compound  space group  case  method  remark  result  expt.
V4Pd  Fmmm, no. 69  (100) surface, 7.7 Å film  PBEsol  -  mean NN distance 2.428 Å; distance between the top and bottom atomic planes of the slab 6.582 Å; smallest interatomic separation 2.339 Å  -
P4132 Mo3Al2C(100) on Fm-3m MgO(100)  -  -  r2SCAN+rVV10  -  minimum atom–atom distance between film and substrate 1.95 Å; interfacial dipole shift 2.34 eV  -
SrFe2OS2  Pmmn, no. 59  -  r2SCAN  -  maximum magnetic moment on an individual atom 2.93 Bohr magnetons; magnetization 0.00 T; magnetic energy difference ΔE = E_other − E_FM (lowest-energy other order) -78 meV per magnetic atom  ordered moment = 3.31 μB (for Fe, 10 K, neutron powder diffraction)
LaIr3B2  P6/mmm, no. 191  (10-10) surface, top layer half a plane of LaIr, then B  r2SCAN  -  surface energy γ 2.3 J/m2  -
PtCu2Zn3  P-3m1, no. 164  -  r2SCAN  -  DOS(E_F) (with SOC) 0.28 per eV per atom; cohesive energy E_c including the spin-orbit interaction 3.17 eV atom⁻¹  -
Pnma CaSnO3(001) covered by P4/mbm V3B2(201)  -  -  r2SCAN+rVV10  this method failed a lab check: work of separation  interface separation energy 3.30 J/m2  -
CsNpTaO6  Imma, no. 74  -  r2SCAN+U  -  theoretical energy gap 2.4 eV  -
Ca3Fe6Sn2O16  Pm  -  r2SCAN+U  -  hole effective mass along [010] 0.82 mₑ  -